Task: estimate the r2SCAN result for Al8 Hf2 Ni1 (No. 123).
Answer: volume 16 Å³/atom

Q: What does r2SCAN give for O6 Sc1 Y3 (No. 148) (300 K)?
A: The lattice thermal conductivity (a) is 13 W/(m K), the lattice thermal conductivity (b) is 13 W/(m K) and the lattice thermal conductivity (c) is 12 W/(m K).

Q: What does BEEF-vdW give for the Al4 Ni3 Pt1(100) surface (No. 139) (slab thickness = 4.1 Å) (remark: doubtful: it includes the strain energy of another functional's geometry)?
A: The surface energy is 1.6 J/m2.

Q: What does r2SCAN with HSE06 band edges give for a nitrogen atom occupying an oxygen lattice site in B3 La1 O6 (No. 15) (frac. coords [0.11, 0.11, 0.72], Wyckoff symbol 8f)?
A: The transition level above valence band (0/-1) is 2.61 eV and the transition level below conduction band (0/-1) is 4.79 eV.

Q: What does r2SCAN+rVV10 give for Ba1 Ge4 Re10 Ta24 (No. 123)?
A: The magnetic moment is 0.0 μB/atom.

Q: What does HSE06 give for As substituting for Si at the PdSi(001)/Si(111) interface (1.3 x 10^14 cm^-2) (remark: the reference site may not be converged; an idealized interface; the same calculation in r2SCAN failed its lab check)?
A: The segregation energy (from the interior of Si) is -0.64 eV, the segregation energy (from the interior of PdSi) is -0.72 eV and the partition energy (inside PdSi less inside Si) is 0.08 eV.

Q: What does r2SCAN+U give for Cs1 O25 P6 Si2 Ti3 (No. 15)?
A: The shear modulus is 34.6 GPa, the Young's modulus is 85.4 GPa, the Poisson ratio is 0.23, the density is 2.95 g/cm³, the hydrostatic bulk modulus is 51.7 GPa and the universal anisotropy index is 0.99.

Q: What does HSE06 + spin-orbit coupling give for electron carriers in In2 Sn1 Te4 (No. 82)?
A: The Seebeck coefficient at 600 K (doping 1e+18 per cm³) is -437 μV/K, the Seebeck coefficient at 600 K (doping 1e+19 per cm³) is -252 μV/K, the Seebeck coefficient at 600 K (doping 1e+20 per cm³) is -102 μV/K and the Seebeck coefficient at 600 K (doping 1e+21 per cm³) is -89 μV/K.

Q: What does HSEsol give for B2 C1 Lu1 Ni2 (No. 139)?
A: The elastic constant C33 is 298 GPa, the elastic constant C44 is 67.9 GPa and the elastic constant C66 is 145 GPa.
When it is measured, the C33 is 306.8 GPa (77 K, ultrasonic phase method), the C44 is 59.7 GPa (77 K, ultrasonic phase method) and the C66 is 157.1 GPa (77 K, ultrasonic phase method).

Q: What does r2SCAN + spin-orbit coupling give for electron carriers in Al1 K1 Mo2 O8 (No. 164) (remark: The electrons are so heavy that they may hop rather than move in bands, which the calculation assumes)?
A: The Seebeck coefficient at 600 K (doping 1e+18 per cm³) is -851 μV/K, the Seebeck coefficient at 600 K (doping 1e+19 per cm³) is -653 μV/K, the Seebeck coefficient at 600 K (doping 1e+20 per cm³) is -454 μV/K and the Seebeck coefficient at 600 K (doping 1e+21 per cm³) is -254 μV/K.

Q: What does GLLB-SC give for Ge1 H1 (No. 166)?
A: The calculated band gap is 1.5 eV.

Task: estimate the r2SCAN+rVV10 result for C2H6ClCuSe (P21/c).
Answer: field gradient Vzz (Cl) -7.78 ×10²¹ V/m², field gradient's asymmetry (Cl) 0.89, quadrupole coupling size (Cl) 15.4 MHz and highest NQR line (Cl) 8.64 MHz